At the r2SCAN level, AgOs(PO₄)₂ in C2/m shows an enthalpy of formation of -1.68 eV/atom.
According to PBEsol, Ca₃Ni₄Si₄ in Immm has a calculated density of 4.21 g/cm3, an energy above the lowest-energy combination of other phases of 47 meV atom⁻¹ and a D(EF) of 0.50 per eV per atom.
At the r²SCAN+rVV10 level, C₁₀H₁₆N₂O₇ in P1 shows an effective electron mass in the a direction of 4.4 m₀.
According to r2SCAN, Rb6Au2IBr3 in C2 (on the lattice of Cs6Au2IBr3) has a frequency of the lowest Γ-point optical mode (negative values denote imaginary frequencies) of 28.64 cm-1, a one-third of the trace of the high-frequency dielectric tensor of 2.579 and a static refractive index n(0) averaged over directions of 1.606.
According to r²SCAN+rVV10, LaZnAsSe in R3̄m (for T = 300 K) has a cubic-to-harmonic force ratio in percent at classical thermal displacements of 23, a four-phonon scattering as a percentage of all scattering of heat-carrying phonons of 7 and an off-diagonal contribution to lattice thermal conductivity in percent of 4.
According to r²SCAN+rVV10 shifted to the HSE06 gap, C4H6N2O in C2/c has a real part of the refractive index for E ∥ b at 589 nm of 1.63, a n(589 nm) at 25° from the a axis of 1.69 and a refractive index at 589 nm at 10° to the c axis of 1.76.
According to r2SCAN, the Si(100)/HfH₂ interface has an interfacial energy γ of 1.19 J/m2.
At the MACE-MPA-0 (machine-learned potential) level, NaAg₂InCl₆ in R3 shows an isotropic shear modulus μ (Hill approximation) of 6.05 GPa, a Hill-averaged Young's modulus of 16.85 GPa, an elastic stiffness coefficient c11 of 38.57 GPa, an elastic stiffness coefficient c12 of 24.94 GPa, an elastic stiffness coefficient c13 of 18.90 GPa and an elastic stiffness coefficient c33 of 32.62 GPa.
According to r2SCAN, the 193Ir Mössbauer parameters of ScIrPdGa in F4̄3m has an Ir IS vs. Ir metal of 0.49 mm/s and a QS(Ir) of 0.00 mm/s.
According to HSE06 with spin–orbit coupling, the interface of In₀.₄₃₇₅Al₀.₅₆₂₅As₀.₀₆₂₅P₀.₉₃₇₅ with GaAs grown on GaAs(001) has a barrier height for holes going from In₀.₄₃₇₅Al₀.₅₆₂₅As₀.₀₆₂₅P₀.₉₃₇₅ to GaAs of -0.728 eV, a computed band gap Eg of In₀.₄₃₇₅Al₀.₅₆₂₅As₀.₀₆₂₅P₀.₉₃₇₅ of 2.147 eV and a computed band gap Eg of GaAs of 1.304 eV.
According to PBEsol, AlBP₂ in Pmn2₁ (+0.8% [001] uniaxial strain) has a computed Eg of 0.41 eV.
According to HSE06, tetragonal SrTiO3 in I4/mcm has a unit-cell parameter a of 5.510 Å, a c-axis lattice parameter of 7.800 Å, a calculated density of 5.147 g/cm3, a mean nearest-neighbor separation of 2.100 Å, a minimum first-shell coordination distance d_min of O of 1.950 Å and a maximum first-shell bond length around oxygen of 1.950 Å. Experiment gives SrTiO3 (I4/mcm) a = 5.511, c = 7.796 Å (diffraction). Experiment gives SrTiO3 (perovskite, Pm-3m) a density of 5.12 g/cm³ (from unit-cell volume).
According to r²SCAN+SOC, ZnRuGa in Cmcm has an average DOS within approximately ±0.2 eV of the Fermi level of 0.406 states/eV per atom.
At the r²SCAN+rVV10 with HSE06 band edges level, a Te vacancy (V_Te) in BiScTe₃ in R3m (3a position with (x, y, z) = (0, 0, 0.82)) (remark: further charges may be stable) shows an ε(+2/+1) − Ev of 1.23 eV, an Ec − ε(+2/+1) of 0.06 eV, an ε(+1/0) − Ev of 1.27 eV and an Ec − ε(+1/0) of 0.02 eV.
At the r²SCAN+rVV10 level, KNiAu3C6N6 in P312 shows a magnetization M of 0.12 μB per atom.
According to r²SCAN+rVV10, CsBeUS4 in P21/m has an average electron effective mass of 2.60 m₀.
At the HSE06 with spin–orbit coupling level, ordered GeTe₀.₂Se₀.₈ in C2/m shows a conduction-band effective mass along the lightest axis of 0.12 m₀, a largest principal electron effective mass of 0.26 m₀, an electron effective mass for density of states calculations of 0.21 m₀, an effective DOS Nc (T = 300 K) of 2.4e+18 cm^-3, a mh* of 0.051 m₀ and a hole effective mass along the lightest direction of 0.041 m₀.
According to vdW-DF2, Ni at the Al position (Ni_Al) (12-fold site) in phi-Mn₃Al₁₀ (substitution level 1/20) (remark: doubtful: it includes the strain energy of another functional's geometry) has an energy of substitution of -0.14 eV.
According to r2SCAN, the ScV₂Ga₄ (100) surface in I4/mmm (top layer 2 Ga, then ScV₂) has a surface formation energy of 1.84 J/m2.
According to r²SCAN with spin–orbit coupling, LaNiIrGe2 in I-4m2 has a μ₀M_spin of 0.11 T.
According to r2SCAN, ordered GeTe₀.₅Se₀.₅ in R3̄m has an enthalpy of formation of -0.06 eV/atom.
At the r²SCAN+rVV10 level, CuP₁₅ in P1̄ shows a second-order elastic constant C44 of 27.8 GPa, a second-order elastic constant C55 of 16.0 GPa, a second-order elastic constant C66 of 43.3 GPa, a second-order elastic constant C14 of -2.4 GPa, a second-order elastic constant C15 of -13.1 GPa and a second-order elastic constant C16 of 19.6 GPa.
At the HISS level, NiPd₂Zn in Fm3̄m shows a frequency of the lowest Γ-point optical mode (negative values denote imaginary frequencies) of 172.7 cm-1.
According to r²SCAN+rVV10, RbLiPbI₄ in P2₁/m has a computed Eg^dir of 3.11 eV and a computed band gap with SOC of 2.35 eV.